First-principles data

DFT (r2SCAN) run on Sr2ScHO3 in P4/nmm finished: energy above the ground-state hull = 0.0 meV atom⁻¹, cohesion energy = 5.46 eV per atom, density ρ = 4.19 g/cm^3
DFT (r2SCAN) run on Y2Ti2O5Se2 in I4/mmm finished: energy above the ground-state hull = 0.0 meV atom⁻¹, cohesion energy = 6.46 eV per atom, density ρ = 4.88 g/cm^3
DFT (r2SCAN) run on Mg7Sn2Bi2 in Cmmm finished: energy above the ground-state hull = 63 meV atom⁻¹, cohesion energy = 2.32 eV per atom, density ρ = 4.38 g/cm^3, SOC-corrected formation energy = -0.212 eV per atom
r2SCAN+U run on BaMoF5 in P212121 finished: energy above the ground-state hull = 0.0 meV atom⁻¹, density ρ = 5.25 g/cm^3
r2SCAN+rVV10 run on C12H9N2O5PV in P21/m finished: energy above the ground-state hull = 166 meV atom⁻¹, cohesion energy = 5.46 eV per atom, density ρ = 1.94 g/cm^3
r2SCAN+rVV10 run on C19H16O2 in P-1 finished: energy above the ground-state hull = 193 meV atom⁻¹, cohesion energy = 5.21 eV per atom, density ρ = 1.35 g/cm^3
DFT (r2SCAN) run on bismuth scandium oxide in C2/m finished: energy above the ground-state hull = 38 meV atom⁻¹, cohesion energy = 5.50 eV per atom, density ρ = 7.01 g/cm^3, SOC-corrected formation energy = -2.443 eV per atom
r2SCAN+rVV10 run on ordered Cs0.5Rb1.5ThTe3 in C2/m finished: energy above the ground-state hull = 43 meV atom⁻¹, cohesion energy = 4.00 eV per atom, density ρ = 5.24 g/cm^3, SOC-corrected formation energy = -1.416 eV per atom
r2SCAN+rVV10 run on LuSbI6 in C2 finished: energy above the ground-state hull = 3 meV atom⁻¹, cohesion energy = 2.96 eV per atom, density ρ = 5.31 g/cm^3, SOC-corrected formation energy = -0.932 eV per atom
DFT (r2SCAN) run on FrClO4 in Pnma finished: energy above the ground-state hull = 20 meV atom⁻¹, density ρ = 4.35 g/cm^3, SOC-corrected formation energy = -0.722 eV per atom
DFT (r2SCAN) run on Mg2ZnSe2S in Cmc21 finished: energy above the ground-state hull = 30 meV atom⁻¹, cohesion energy = 3.45 eV per atom, density ρ = 3.53 g/cm^3
DFT (r2SCAN) run on CaY2HfO6 in R3 finished: energy above the ground-state hull = 49 meV atom⁻¹, cohesion energy = 7.09 eV per atom, density ρ = 5.86 g/cm^3, SOC-corrected formation energy = -3.712 eV per atom
r2SCAN+U run on Ca2YFe4SbO12 in P-1 finished: energy above the ground-state hull = 0.0 meV atom⁻¹, density ρ = 4.78 g/cm^3, SOC-corrected formation energy = -2.381 eV per atom
r2SCAN+rVV10 run on demicheleite-(I) (bismuth sulfide iodide) in Pnma finished: energy above the ground-state hull = 0.0 meV atom⁻¹, cohesion energy = 2.86 eV per atom, density ρ = 6.59 g/cm^3, SOC-corrected formation energy = -0.401 eV per atom; vs experimental value: density = 6.87 g/cm³ (298 K, X-ray), formation enthalpy = -121.7 kJ/mol (powder, 298 K, EMF of concentration cells)
r2SCAN+rVV10 run on TlBiBr4 in C2/c finished: energy above the ground-state hull = 52 meV atom⁻¹, cohesion energy = 2.64 eV per atom, density ρ = 5.44 g/cm^3, SOC-corrected formation energy = -0.745 eV per atom
r2SCAN+U run on CeMn3Cr4O12 in Im-3 finished: energy above the ground-state hull = 13 meV atom⁻¹, density ρ = 5.75 g/cm^3